First-principles data

hexalithium uranate [R-3m], neutral O vacancy, oxygen chemical potential at its upper limit; DFT (r2SCAN); defect formation energy without geometry optimisation 5.85 eV; ΔM_net 2 μ_B
ZrGeTe₄ [Cmc2₁], at 300 kelvin; r2SCAN+rVV10; κL 3.7 W/m·K; kL (no isotope scattering) 3.8 W/m·K; lattice thermal conductivity at a grain size of 100 nm 2.3 W/m·K; thermal diffusivity due to phonons 2.8 mm²/s; volumetric heat capacity at constant volume 1.34 MJ/(m³ K); anharmonic phonon line width in % of frequency (heat-capacity-weighted average) 1.4
C₄H₁₀N₂O₄ [P2₁2₁2₁]; HSE06+D3(BJ); computed direct band gap 6.713 eV [observed: optical gap = 5.1 eV (single crystal, UV-vis absorbance and diffuse reflectance edge)]
Bi₅Ta₃In [P6/mmm], -2% biaxial strain parallel to (10-10); DFT (LDA); density of states N(E) averaged over approximately EF ± 0.2 eV 0.520 states/eV per atom